Calculated properties

| formula | space group | system | theory | result | measured |
|---|---|---|---|---|---|
| Mo3Li2N2S4 | No. 8 | - | DFT-r2SCAN | total magnetic moment per atom 0.00 μ_B/atom | - |
| Tl2TeS2 | No. 36 | - | r2SCAN+rVV10 | volume per atom 28.4 Å3/atom | - |
| GaTeI | No. 156 | - | r2SCAN+D4 | density ρ 5.10 g cm⁻³; decomposition energy ΔE_d (compound minus competing phases) 19 meV per atom | GaTeI (phase not stated): density = 4.75 g/cm³ |
| CuK2As | No. 63 | - | r2SCAN+rVV10 | formation energy from the elements -0.45 eV per atom | - |
| Al2Ga2Na | No. 129 | - | DFT-r2SCAN | total magnetic moment per atom 0.00 μ_B/atom | - |
| Li2SiS3 | No. 36 | - | r2SCAN+rVV10 | formation energy from the elements -1.21 eV per atom | - |
| InBaLiAs2 | No. 119 | - | DFT-r2SCAN | volume per atom 25.3 Å3/atom | - |
| Al | - | +0.5% uniaxial strain along [110] | MEAM (force field) | volume per atom 16.6 Å3/atom | unstrained Al (Fm-3m): volume = 16.41 Å³/atom (diffraction) |
| B2 GaRu | No. 221 | at 6 GPa | DFT-PBE | theoretical VBM–CBM gap 0.00 eV | - |
| sphalerite-type CdSe | - | - | DFT-r2SCAN | energy difference ΔE with respect to the wurtzite phase 0.11 meV per atom | - |
| fluorite-type Ga2Au | - | +1.5% biaxial strain in the (001) plane | vdW-DF-C09 | volume per atom 19.6 Å3/atom | unstrained Ga2Au (Fm-3m): volume = 18.57 Å³/atom (diffraction) |
| ZrHf3O8 | No. 12 | - | r2SCANh | theoretical minimum vertical band gap 5.344 eV | - |